Simulation summary

Compound & Space group & System & Functional & Remark & Result & measured \\
\hline
zinc-blende BP & - & +0.75% uniaxial strain along [111] & MACE-MPA-0 (machine-learned potential) & - & volume 11.7 Å³ per atom & unstrained BP (F-43m): volume 11.68 Å³/atom (diffraction) \\
LaScO3 & P-6m2 & - & HSEsol & - & theoretical band gap 2.84 eV & LaScO3 (Pnma): band gap 6.0 eV (onset of optical conductivity) \\
P4N3Cl11 & P1 & - & r²SCAN & - & volume 28.0 Å³ per atom & - \\
hcp Cd & P63/mmc & - & PBEsol+SOC & - & density of states within about 0.2 eV of the Fermi level 0.228 states/eV per atom; mean Fermi velocity 13.27 10⁵ m/s & - \\
WHf2CN2 & P3m1 & - & r²SCAN & without LO-TO splitting & highest zone-center phonon frequency 701 cm⁻¹ & - \\
HgMgBr2 & P-3m1 & - & HSE06 & - & theoretical band gap 2.74 eV & - \\
B2AsSb & P-4m2 & - & LAK & - & lowest optical phonon at the zone centre (negative if imaginary) 168.6 cm⁻¹ & - \\
PdBe5 & F-43m & wavelength: 633, thickness: 10 & r²SCAN & - & least plasma energy over polarisations 3.27 eV; ratio of the second-greatest to the greatest of the three principal plasma energies 1; reflectance at 633 nm 53 %; plasmonic quality −ε1/ε2 at 633 nm 0.00; lightness L* 77; redness a* -1 & - \\